Task: estimate the r2SCAN meta-GGA result for Ti4NiSb2 (I4/mcm, tetragonal).
Answer: cell volume per atom 19 Å^3/atom

Task: estimate the r2SCAN meta-GGA result for FeNi4 (Immm).
Answer: cell volume per atom 11 Å^3/atom

Task: estimate the r2SCAN meta-GGA result for BaAu4Zn2 (I4/mmm, tetragonal).
Answer: cell volume per atom 20 Å^3/atom

In the lab, unstrained ZrMo2O8 (Pmn21) shows a volume of 17.87 Å³/atom (diffraction).
Task: estimate the r2SCAN meta-GGA result for LT-ZrMo2O8 (under biaxial strain of -1.6% in the (001) plane).
Answer: cell volume per atom 18 Å^3/atom

Q: What does r2SCAN meta-GGA give for MnZrS3 (P21/m)?
A: The cell volume per atom is 19 Å^3/atom.

As measured, CuInS2 (I-42d) has a volume of 21.22 Å³/atom (diffraction).
Q: What does DFT (PBEsol) give for CuInS2 (Pmn21, orthorhombic)?
A: The cell volume per atom is 21 Å^3/atom.

Task: estimate the r2SCAN meta-GGA result for Zn14InGa3O20 (P21/m).
Answer: cell volume per atom 12 Å^3/atom

In the lab, ZrGeTe (P4/nmm) shows a volume of 21.42 Å³/atom (diffraction).
Q: What does r2SCAN meta-GGA give for ZrGeTe (P4/nmm)?
A: The cell volume per atom is 24 Å^3/atom.

Task: estimate the optB86b-vdW result for Mg2ZrN2 (P-3m1, trigonal).
Answer: cell volume per atom 14 Å^3/atom

In the lab, CdSe (P63mc) at ambient pressure shows a volume of 28.05 Å³/atom (diffraction).
Task: estimate the PET-OMat-S (machine-learned potential) result for wurtzite CdSe (P63mc, hexagonal) (at 2 gigapascals).
Answer: cell volume per atom 29 Å^3/atom

Q: What does DFT (PBEsol) give for IrNiSi2 (Pmc21)?
A: The cell volume per atom is 13 Å^3/atom.

Task: estimate the DFT (PBEsol) result for ordered Hg0.2Mg0.8S (I-4, tetragonal) (+3% uniaxial deformation along [110]).
Answer: cell volume per atom 23 Å^3/atom

Q: What does r²SCAN+rVV10 give for C32H30Cu2N6O6 (P-1, triclinic)?
A: The cell volume per atom is 9 Å^3/atom.

Q: What does MACE-MPA-0 (machine-learned potential) give for Mg2Pd3Zn (P4/mmm, tetragonal) (remark: doubtful: it relaxed to a cell whose proportions differ from the given one's by over 8%)?
A: The cell volume per atom is 15 Å^3/atom.

Task: estimate the DFT (PBEsol) result for AgLaY (Cmcm).
Answer: cell volume per atom 27 Å^3/atom

Task: estimate the r²SCAN+U result for CuFe2V3O12 (P-1).
Answer: cell volume per atom 13 Å^3/atom

In experiments on HfPt (Pm-3m), the volume is 16.85 Å³/atom (diffraction).
Q: What does r2SCAN meta-GGA give for B2 HfPt (Pm-3m, cubic)?
A: The cell volume per atom is 18 Å^3/atom.

Task: estimate the DFT (PBEsol) result for In5GaN2P2As2 (P1, triclinic).
Answer: cell volume per atom 21 Å^3/atom

Q: What does r2SCAN meta-GGA give for VNbWRu3 (P4mm) (-0.8% biaxial strain in the (001) plane)?
A: The cell volume per atom is 15 Å^3/atom.

Task: estimate the r2SCAN meta-GGA result for Hf2VCrSi2 (P-4m2, tetragonal).
Answer: cell volume per atom 16 Å^3/atom

Task: estimate the DFT (PBEsol) result for SrPtGa (P213, cubic).
Answer: cell volume per atom 25 Å^3/atom

Task: estimate the r2SCAN meta-GGA result for MgNi6Al3 (P21/m).
Answer: cell volume per atom 12 Å^3/atom

Q: What does r2SCAN meta-GGA give for NbCr3C4 (Pm-3m, cubic)?
A: The cell volume per atom is 10 Å^3/atom.

Measurements on WCl6 (R-3) find a volume of 25.50 Å³/atom (diffraction).
Task: estimate the r²SCAN+rVV10 result for β-WCl6.
Answer: cell volume per atom 25 Å^3/atom

Q: What does r2SCAN meta-GGA give for Ru3RhAl4 (P4/mmm, tetragonal)?
A: The cell volume per atom is 13 Å^3/atom.

Experimentally, LaNi2 (Fd-3m) has a volume of 15.86 Å³/atom (diffraction).
Task: estimate the r2SCAN meta-GGA result for C15 LaNi2.
Answer: cell volume per atom 16 Å^3/atom

Q: What does HSE06 hybrid DFT give for Co8RhPt (P4/m)?
A: The cell volume per atom is 13 Å^3/atom.

Task: estimate the MACE-MPA-0 (machine-learned potential) result for IrIn6 (P4/mmm).
Answer: cell volume per atom 25 Å^3/atom

When Dy2Mo3O10(SeO3)2·H2O (P21/m) is measured, the volume is 13.03 Å³/atom (293 K, diffraction).
Q: What does r2SCAN meta-GGA give for Dy2Mo3O10(SeO3)2·H2O (P21/m, monoclinic)?
A: The cell volume per atom is 13 Å^3/atom.

Task: estimate the r²SCAN+rVV10 result for Cs5Cr2S6 (P1, triclinic).
Answer: cell volume per atom 34 Å^3/atom

Task: estimate the r2SCAN meta-GGA result for Sr2Au4Ge3Sb (P-4m2, tetragonal).
Answer: cell volume per atom 23 Å^3/atom

Task: estimate the r2SCAN meta-GGA result for Cd2MnSe3 (P63mc, hexagonal) (remark: not the ground state).
Answer: cell volume per atom 28 Å^3/atom